We ran PET-OMat-S (machine-learned potential) on a neutral Br self-interstitial in trigonal HgBr2 in P-3m1 (in the bromine-rich limit, using a cell of 27 atoms) (remark: doubtful: it includes the strain energy of another functional's geometry) and found that its formation energy is 1.5 eV.

When amorphous Si0.9Al0.1O1.42N0.35 on 4H-SiC is calculated with dielectric-dependent PBE0 (remark: a learned potential made the glass), the calculated insulator gap is 7.209 eV.

When L10 FePd in P4/mmm (spins up-up-down) is calculated with DFT-PBEsol, the net magnetic moment is 0.5 μB/atom. Measurements on Fe0.5Pd0.5 (alloy, Fm-3m) find a saturation moment per atom of 1.586 μB.

We ran r2SCAN+U+rVV10 on monoclinic VRb3Cl6 in C2/c and found that its mean electron effective mass is 22.00 m_e.

When cubic TiO2 in Fd-3m is calculated with DFT-r2SCAN, the formation energy is -3.1 eV/atom. Experimentally, TiO2 (phase not stated) has a formation enthalpy of -939.7 kJ/mol (298.15 K).

When cohenite (Fe3C) is calculated with revTPSS, the lattice constant a is 5.016 Å, the lattice constant b is 6.600 Å and the lattice constant c is 4.421 Å. In experiments on it, a = 5.085, b = 6.736, c = 4.514 Å (20 K, diffraction, on the paper's own axes).

We ran BEEF-vdW on tetragonal Al2Pt2VTa in P-4m2 and found that its highest zone-centre vibration of the computed cell is 324.7 cm⁻¹ and its energy of mixing from TaPtAl and VPtAl in the F-43m structure is 12.80 meV/atom.

We ran r2SCAN+rVV10 on tetragonal HgMgTe2 in I-42d and found that its calculated band gap is 1.3 eV.

We ran DFT-r2SCAN on orthorhombic Au3Sr2P in Fmmm and found that its field gradient Vzz (P) is -5.18 ×10²¹ V/m² and its field gradient's asymmetry (P) is 0.10.

When BaTe2 in Pnma is calculated with r2SCAN+rVV10, the calculated band gap is 0.7 eV.

We ran r2SCAN+rVV10 on cubic TaK3Po4 in I-43m and found that its field gradient Vzz (K) is -1.78 ×10²¹ V/m², its field gradient's asymmetry (K) is 0.00, its quadrupole coupling size (K) is 2.60 MHz, its highest NQR line (K) is 1.30 MHz, its field gradient Vzz (Ta) is 0.00 ×10²¹ V/m² and its field gradient Vzz (Po) is 9.46 ×10²¹ V/m².

We ran evGW0 on monoclinic C18H5 in P2/m and found that its calculated band gap is 1.3 eV.

We ran DFT-r2SCAN on tetragonal Cu2ScCa in P4/mmm and found that its elastic constant (C11) is 89.0 GPa, its elastic constant (C12) is 45.8 GPa, its elastic constant (C13) is 38.5 GPa, its elastic constant (C33) is 108 GPa, its elastic constant (C44) is 24.4 GPa and its elastic constant (C66) is 34.4 GPa.

We ran DFT-r2SCAN on rhodium dissolved at low concentration in orthorhombic Nb15RhN16 in Fmm2 and found that its heat of solution of the dopant is 2.43 eV, its heat of solution of the dopant at saturation is 2.68 eV, its change of volume by one atom of the dopant is 1.0 Å³ and its binding energy of the dopant with a vacancy is 0.33 eV.

We ran DFT-r2SCAN on tetragonal In5NiCa in P4/mmm and found that its unscreened plasma energy of free electrons is 5.58 eV, its least unscreened plasma energy over polarisations is 4.90 eV, its lowest plasmon is 11.95 eV, its plasmonic quality −ε1/ε2 at 633 nm is 0.54, its sunlight absorbed by an opaque piece is 29 % and its daylight through a 10 nm film is 16 %.

When orthorhombic Ag2La in Imma is calculated with DFT-r2SCAN, the mean on site force constant (La) is 55 N/m and the mean on site force constant (Ag) is 66 N/m.

When La2Au4Zn3In in P-4m2 is calculated with DFT-r2SCAN, the mean Bader charge (La) is 1.68 e, the mean Bader charge (Au) is -1.10 e, the mean Bader charge (Zn) is 0.24 e and the mean Bader charge (In) is 0.32 e.

We ran r2SCAN+rVV10 on C11H16N2O5S in P-1 and found that its energy above hull is 276 meV/atom, its cohesive energy is 4.54 eV/atom and its density is 1.52 g/cm³.

We ran DFT-r2SCAN on triclinic Al5Ir2NiCo2 in P-1 (chemically ordered, C2/m) and found that its volume is 12 Å³/atom.

When tetragonal Co2BaSbAs in I4mm is calculated with PBEsol+SOC, the density of states within about 0.2 eV of the Fermi level is 0.917 states/eV per atom.

We ran DFT-r2SCAN on monoclinic WMg2AgO6 in P2_1/c and found that its largest spin moment within a sphere is 0.37 μB and its best other order less best altermagnet is -26 meV per magnetic atom.

We ran rVV10 on zinc-blende CdS in F-43m and found that its calculated least direct gap is 0.78 eV. In experiments on it, the band gap is 2.4 eV (zincblende, 300 K, direct).

We ran r2SCAN+rVV10 on marcasite-type NiSb2(101) on a tetragonal GeO2(100) substrate (remark: this method failed a lab check: work of separation) and found that its work of separation is 0.328 J/m².

We ran DFT-r2SCAN on Ag3OsI2F6 in C2/m and found that its mean Bader basin volume (Ag) is 23.2 Å³, its mean Bader basin volume (Os) is 10.6 Å³, its mean Bader basin volume (I) is 39.0 Å³ and its mean Bader basin volume (F) is 15.0 Å³.